At the r2SCAN+rVV10 level, a phosphorus-for-oxygen substitution in Sr2MnGe2OS6 (P-421m) (1/4 substitution) (remark: not the ground state; doubtful: the run may have ended in a false, metastable or unconverged electronic or spin state) shows a substitutional energy of 5.35 eV.

According to r2SCAN, P2Te2O9 (Cc) has an elastic stiffness constant C44 of 44.3 GPa, an elastic stiffness constant C55 of 44.7 GPa, an elastic stiffness constant C66 of 46.6 GPa, an elastic stiffness constant C15 of -17.9 GPa, an elastic stiffness constant C25 of -1.3 GPa and an elastic stiffness constant C35 of -5.5 GPa.

According to CHGNet 0.3.0 (machine-learned potential), PdIn (P6/mmm) has a volume of 21.1 Å³/atom.

At the r2SCAN level, CsBe2F5 (P4132) shows a compression modulus of 25 GPa.

According to r2SCANh, Ti2TaP6SeO24 (R3) has a computed smallest direct gap of 1.93 eV and a ρ_calc of 3.46 g cm⁻³.

According to r2SCAN, TaNi4CuZn3Ga (R3m) has a formation energy per atom of -0.25 eV per atom.

According to r2SCAN, SrGeO3 (P212121) has a phonon cutoff frequency of 854 cm^-1, an ωLO,max at Γ of 854 cm^-1, a phonon band centre of 346 cm^-1, a Debye characteristic temperature from the first moment of the phonon spectrum of 665 K, a width of the largest phonon bandgap of 64 cm^-1 and a zero-point energy correction of 64.4 meV/atom.

According to r2SCAN+rVV10 with HSE06 band edges, Zn on Ca's site in CaZn2Sb2 (P-3m1) (remark: further charges may be stable) has a (0/2-) defect level above the top of the valence band of 0.32 eV and a (0/2-) defect level below the bottom of the conduction band of 0.19 eV.

According to r2SCAN, Gd3Lu13O24 (C2) has a 5d orbital population per Gd atom (occupied states) of 1.2, a mean energy of the filled gadolinium 5d states measured from the valence band edge of -2.54 eV, a 4f orbital population per Gd atom (occupied states) of 7.1, a mean energy of the filled gadolinium 4f states measured from the valence band edge of -2.00 eV, a 5d orbital population per Lu atom (occupied states) of 1.2 and a mean energy of the filled lutetium 5d states measured from the valence band edge of -2.55 eV.

At the HSE06 level, TlMgMnBr5 (C2/c) shows a computed E_gap of 4.70 eV.

According to r2SCAN, BaRh3In2 (P6/mmm) has a shear modulus G of 52.5 GPa, a Young's modulus of elasticity of 135 GPa, a Poisson's ratio of 0.29, a ρ_calc of 8.90 g cm⁻³, an incompressibility K of 102 GPa and an elastic anisotropy (universal index) of 0.20.

According to PBEsol, neutral interstitial manganese in Cs2MnCl6 (Fm-3m) (periodic cell with 36 atoms) has a computed widest DOS gap near the Fermi level EF of 0.514 eV and a computed HOMO-LUMO gap of 0.000 eV.

At the r2SCAN level, the (100) surface of monoclinic Dy2O3 (C2/m) (ending in O over Dy, from the bulk band edges) (remark: 4f levels left out) shows an E_vac − E_CBM of 1.06 eV.

According to r2SCAN, Y4NiSeS2 (P2/m) has a volume of 22.2 Å³/atom.

According to r2SCAN+rVV10, La2Fe2I (P63/mmc) has a CIE 1976 lightness of 75, an a* of -1, a CIELAB yellow-blue coordinate b* of 4 and a C* (CIELAB color) of 4.

At the r2SCAN level, CsNi(CN)2Br (I4/mmm) shows an average volume of cesium atoms by Bader partitioning of 38.6 Å3, an average volume of nickel atoms by Bader partitioning of 10.1 Å3, an average volume of carbon atoms by Bader partitioning of 11.2 Å3, an average volume of nitrogen atoms by Bader partitioning of 19.3 Å3 and an average volume of bromine atoms by Bader partitioning of 36.1 Å3.

At the r2SCAN+rVV10 with HSE06 band edges level, an interstitial lithium atom in PNF2 (Cmc21) (in the growth limit that most favours this defect) (remark: further charges may be stable) shows a defect formation energy of the +1 charge state for EF at the valence band edge of -1.04 eV.

According to anisotropic Eliashberg theory in r2SCAN, Lu2NS (P63/mmc) has a superconducting transition temperature from anisotropic Eliashberg theory with the r2SCAN functional of 2.9 K.

According to r2SCAN, CaNi2B2 (C2/c) has a shortest B–B bond length of 1.76 Å, a first-neighbor distance r(Ni–B) of 2.02 Å and a first-neighbor distance r(Ca–B) of 2.69 Å.

At the r2SCAN + spin-orbit coupling level, holes in Ca2MgO3 (Immm) shows a Seebeck coefficient S at room temperature and doping concentration 1e+18 cm⁻³ of 608 μV/K, a Seebeck coefficient S at room temperature and doping concentration 1e+19 cm⁻³ of 412 μV/K, a Seebeck coefficient S at room temperature and doping concentration 1e+20 cm⁻³ of 232 μV/K and a Seebeck coefficient S at room temperature and doping concentration 1e+21 cm⁻³ of 102 μV/K.

According to r2SCAN + spin-orbit coupling, FeRuRhSn (F-43m) has an orbital moment of Fe for a-axis magnetisation of 0.052 μ_B, an orbital moment of Ru for a-axis magnetisation of 0.012 μ_B and an orbital moment of Rh for a-axis magnetisation of 0.025 μ_B.

According to r2SCAN, Ti8Rh7Al15 (Imm2) has a total magnetic moment per atom of 0.00 μB per atom.

According to r2SCAN, La3Cu4Ga7 (C2/m) has a plasma energy ħω_p of 2.99 eV, a root mean square (RMS) electron velocity on the Fermi surface of 3.66 ×10⁵ m/s, a resistivity–mean free path product (ρλ) of 22.3 ×10⁻¹⁶ Ω m², a minimum plasma energy ħω_p of 2.58 eV, a plasma frequency along the direction where it is highest of 3.55 eV and a ρλ product along the best axis of 16.2 ×10⁻¹⁶ Ω m².

According to HSE06, Pt3GeSi2 (P21/m) has a computed E_gap of 0.00 eV.

At the a learned potential, on a structure that the potential relaxed and DFT didn't level, ScF3 (Pm-3m) shows a volume of the MLFF-optimized structure without DFT optimization of 16.21 Å³/atom, a formation energy from a machine-learning potential on its own relaxed structure without DFT relaxation of -4.272 eV per atom and a MLP-predicted formation energy with respect to competing phases for a structure relaxed by the MLP only, without DFT of -4241 meV/atom. In experiments on ScF3 (Pm-3m), the volume is 16.15 Å³/atom (300 K, diffraction) and the formation enthalpy is -4.22 eV/atom (298 K, thermochemical tables).

According to r2SCAN+rVV10, C18H20CuN6O10 (P-1) has a volume of 9.5 Å³/atom.

At the r2SCAN level, Sr2Pd4In3Sn (P-4m2) shows a 5s orbital population per Sn atom (occupied states) of 1.5, an occupied Sn 5s band center relative to the Fermi level of -7.45 eV, a 5p orbital population per Sn atom (occupied states) of 2.9 and an occupied Sn 5p band center relative to the Fermi level of -2.70 eV.

According to r2SCAN+rVV10, Mg3HgSe4 (P-43m) has an elongation of the equilibrium crystal shape of 1, a flatness of the Wulff polyhedron of 1, a surface energy weighted by Wulff facet area fractions of 0.556 J m⁻², a formation energy at a particle size of 5 nm of -1.017 eV per atom and a sphericity Ψ of the equilibrium particle shape of 0.93.

According to r2SCAN, Ca2Ni5C3 (P4/mbm) has an average net Bader charge per Ca atom of 1.40 e, an average net Bader charge per Ni atom of -0.02 e and an average net Bader charge per C atom of -0.91 e.

According to r2SCAN, MgIr (C2/m) has an Ir 5d PDOS at EF (states/eV/Ir atom) of 0.29.

According to r2SCAN, Pd7GaP2Te2 (I4/mmm) has a width of the photon-energy range with hyperbolic dispersion of 0.37 eV and a mean imaginary dielectric constant ε₂ due to interband transitions at wavelengths of 800 to 2500 nm of 37.

At the r2SCAN level, Ag2CdGeS4 (I-42m) shows a 4d orbital population per Ag atom (occupied states) of 9.8, a mean energy of the filled silver 4d states measured from the valence band edge of -3.05 eV, a 4d orbital population per Cd atom (occupied states) of 10, a mean energy of the filled cadmium 4d states measured from the valence band edge of -8.39 eV, a 4s orbital population per Ge atom (occupied states) of 1.2 and a mean energy of the filled germanium 4s states measured from the valence band edge of -10.57 eV.